Q: What volume of the unit cell has been measured for TiO (NaCl type, Fm-3m, Z = 4)?
A: 72.62 Å³, or 9.08 Å³ per atom.

Q: What volume of the unit cell has been measured for K2S2O6 (K1_1 type, P321, Z = 3)?
A: 524 Å³, or 17.47 Å³ per atom.

Q: What volume of the unit cell has been measured for ZrSiS (PbFCl type, P4/nmm, Z = 2, X-ray diffraction)?
A: 101.7 Å³, or 16.95 Å³ per atom.

Task: give the experimental result for NaPr2IrO6 (P21/c, 20 atoms per cell, diffraction).
Answer: volume of the unit cell 260.7 Å³, or 13.03 Å³ per atom